Computed values

Compound & Symmetry & Case & Theory & Remark & Result & experiment \\
\hline
Ag$_3$SeS & C2/m, #12 & - & r²SCAN & - & plasma frequency 2.61 eV; rms band velocity at the Fermi level 4.14 ×10⁵ m/s; ρ$_{0λ}$ product 31.9 ×10⁻¹⁶ Ω m²; smallest intraband plasma frequency 1.07 eV; largest intraband plasma frequency 4.04 eV; ρλ along the most favorable axis 13.9 ×10⁻¹⁶ Ω m² & - \\
K2HgSnTe4 & I-42m & - & r2SCAN+rVV10 shifted to the HSE06 gap & - & theoretical onset energy in excess of the band gap E$_g$ 0.51 eV; photon energy hν at the 10 per micron onset of direct absorption 2.05 eV; 589 nm absorption coefficient due to k-conserving transitions 11 per μm; ideal solar conversion efficiency of a 0.5 micron thick PV cell without phonon-assisted absorption 20.2 % & - \\
TaNb$_3$S$_6$ & P6$_3$22, #182 & - & r²SCAN & - & electron band mass 0.79 m_e & - \\
BePt on amorphous Al2O3 & - & - & r2SCAN with HSE06 band edges & a learned potential made the glass; doubtful & p-SBH 3.94 eV & - \\
CaLa$_2$Se$_4$ & P2/m, #10 & calculated at 300 K & r2SCAN+rVV10 & - & upper cut-off frequency enclosing 50% of the integrated spectral thermal conductivity κ(ω) 46 1/cm; upper cut-off frequency enclosing 90% of the integrated spectral thermal conductivity κ(ω) 110 1/cm & - \\
Sn$_6$Si$_3$Ge & R3m, #160 & -1% [11$\bar{2}$0] uniaxial strain & LDA & - & V/N 27 Å3/atom & - \\
Zr3Cu2AuAl3 & P-62m & - & r²SCAN & - & N(E$_F$) 0.30 per eV per atom & - \\
Y$_5$ZrBi$_6$ & C2/m, #12 & - & r2SCAN+rVV10 & - & C$_{abs}$/V of a small sphere in water (400–700 nm) 12 μm²/μm³; C$_{abs}$/V of a small sphere in water (700–1350 nm) 4.6 μm²/μm³ & - \\
NaNCO & Pm, #6 & - & rev-vdW-DF2 & - & median energy of optical transitions 6.813 eV & - \\
ZnMnSn$_2$O$_6$ & R3, #146 & calculated at 600 K & r2SCAN+U & - & upper cut-off frequency enclosing 50% of the integrated spectral thermal conductivity κ(ω) 60 1/cm; upper cut-off frequency enclosing 90% of the integrated spectral thermal conductivity κ(ω) 182 1/cm & - \\
MgGe$_2$O$_5$ & P$\bar{1}$, #2 & $\mathrm{O_{i}}$ center & HSE06 & - & (-/2-) level relative to the valence band maximum 3.24 eV; (-/2-) level's depth below the conduction band minimum 1.42 eV & - \\
C12H10AgN3O5 & C2 & - & r2SCAN+rVV10 & - & zz component of the Ag electric-field-gradient tensor in its principal axis system -17.6 ×10²¹ V/m²; silver electric field gradient (EFG) asymmetry parameter 0.72 & - \\
CsMnS$_3$ & P$\bar{1}$, #2 & calculated at 300 K & r2SCAN+rVV10 & metallic, and in good metals electrons carry most of the heat; the lattice part leaves out scattering by electrons, so may be too high & lattice thermal conductivity 0.74 W/mK; isotope-pure lattice thermal conductivity (LTC) 0.74 W/mK; lattice contribution to the thermal conductivity with 100 nm grains 0.65 W/mK; lattice component of thermal diffusivity 0.53 mm²/s; ρc_v 1.40 MJ/(m³ K); anharmonic linewidth/frequency (heat-capacity-weighted, %) 5.5 & - \\
TlDyTe$_2$ & R$\bar{3}$m, #166 & - & r2SCAN+rVV10 and r2SCAN & - & Fröhlich polaron constant α of conduction electrons 1.87; conduction-band polaron binding energy 30 meV; Fröhlich α (holes) 0.831; E$_b$ (hole polaron) 13 meV; h⁺ polaron eff. mass 0.23 m_e; average ħω_LO 16 meV & - \\
Zn$_2$Ga$_2$O$_5$ & R3m, #160 & (10$\bar{1}$0) biaxial strain, ε = -1.5% & MACE-MPA-0 (machine-learned potential) & - & lowest optical phonon frequency at Γ (imaginary shown as negative) 59.49 1/cm & - \\
CoPt$_2$Te$_6$ & P$\bar{3}$1m, #162 & - & r2SCAN+rVV10 & - & N(E$_F$) 0.19 per eV per atom & - \\
Fr2CuF8 & I4/mmm & - & r²SCAN & - & F–F nearest-neighbor distance 1.43 Å; distance between the nearest copper and fluorine atoms 1.78 Å; distance between the nearest francium and fluorine atoms 3.24 Å & - \\
PdB$_2$O$_4$ & I$\bar{4}$2d, #122 & - & r²SCAN & - & avg. on-site spring constant k of Pd 362 N/m; avg. on-site spring constant k of B 497 N/m; avg. on-site spring constant k of O 425 N/m & - \\
ThSe & Pm-3m & - & r²SCAN & - & occupation n_6d per Th atom 2.9; band center ε_6d − E$_F$ of occupied Th states -2.89 eV; occupation n_5f per Th atom 0.5; band center ε_5f − E$_F$ of occupied Th states -2.56 eV; occupation n_4p per Se atom 4.3; band center ε_4p − E$_F$ of occupied Se states -4.76 eV & - \\
La$_7$NiThTa$_7$O$_{32}$ & P1, #1 & - & r2SCANh & - & V/N 13 Å3/atom & - \\
K2PdC2 & P-3m1 & - & r²SCAN & - & energy above the convex hull 0.0 meV/atom; E$_{coh}$ per atom 4.27 eV atom⁻¹; ρ 2.91 g cm⁻³ & - \\
In3O3F2 & C2/m & gap: G0W0, wavelength: 589, thickness: 500 & an independent-particle absorption spectrum (r2SCAN, shifted to G0W0's gap) & - & theoretical energy of the absorption threshold above the fundamental gap 0.20 eV; refractive index at 589 nm 1.78; 589 nm birefringence 0.035 & - \\
HfTaMo$_2$ & Fm$\bar{3}$m, #225 & - & SevenNet-0 (machine-learned potential) & - & formation energy -0.2 eV atom⁻¹ & - \\
SrCaGe & Pnma, #62 & - & r²SCAN & - & mass-specific isochoric heat capacity at 298 K 0.361 J g⁻¹ K⁻¹ & - \\
AgSnTeS4 & Imma & - & r²SCAN & - & band center ε_5s − E$_F$ of occupied Te states -12.05 eV; occupation n_5p per Te atom 3.1; occupation n_3p per S atom 4.6; band center ε_3p − E$_F$ of occupied S states -3.90 eV & - \\
La$_3$RuSb & Pnma, #62 & - & r2SCAN+rVV10 & - & occupation n_5d per La atom 2.1; band center ε_5d − E$_F$ of occupied La states -2.07 eV; occupation n_4f per La atom 0.2; band center ε_4f − E$_F$ of occupied La states -1.85 eV; occupation n_4d per Ru atom 7.3; band center ε_4d − E$_F$ of occupied Ru states -2.21 eV & - \\
AuAsS$_2$ & R$\bar{3}$, #148 & - & r2SCAN+rVV10 & - & theoretical direct band gap 1.06 eV & - \\
CsAlPo$_2$ & C2/c, #15 & - & r2SCAN+rVV10 & - & occupation n_5p per Cs atom 6.0; occupied Cs 5p band centre relative to the VBM -8.83 eV; occupation n_3p per Al atom 1.8; occupied Al 3p band centre relative to the VBM -4.30 eV; occupation n_6p per Po atom 4.6; occupied Po 6p band centre relative to the VBM -1.69 eV & - \\
Yb$_3$Co$_4$Ge$_{13}$ & Pm$\bar{3}$n, #223 & - & r²SCAN & - & orbital-resolved DOS at E$_F$ for Yb 5d (eV⁻¹ per Yb atom) 0.26; orbital-resolved DOS at E$_F$ for Yb 4f (eV⁻¹ per Yb atom) 1.08; orbital-resolved DOS at E$_F$ for Co 3d (eV⁻¹ per Co atom) 0.55; orbital-resolved DOS at E$_F$ for Ge 4s (eV⁻¹ per Ge atom) 0.071; orbital-resolved DOS at E$_F$ for Ge 4p (eV⁻¹ per Ge atom) 0.33 & - \\
nickelous oxalate & P2$_1$/c, #14 & - & r2SCAN+U & - & formation energy -1.3 eV atom⁻¹ & formation enthalpy = -857.1 kJ/mol (National Bureau of Standards tables' recommended value) \\
CaCr(PO$_4$)$_2$ & C2/m, #12 & - & r²SCAN & - & energy above the convex hull 6 meV/atom; E$_{coh}$ per atom 5.51 eV atom⁻¹; ρ 3.34 g cm⁻³ & - \\
WMo$_3$S$_4$Se$_4$ & Imm2, #44 & $\mathrm{Fe_{Mo}}$ center (next to 3 S and 3 Se), 1 of 6 replaced & r2SCAN+rVV10 & - & unit cell dimension a 3.241 Å; b 25.66 Å; unit-cell edge length c 5.607 Å; average distance from the dopant site to its 6 nearest neighbors 2.412 Å; relative variation of the volume per atom -0.272 % & - \\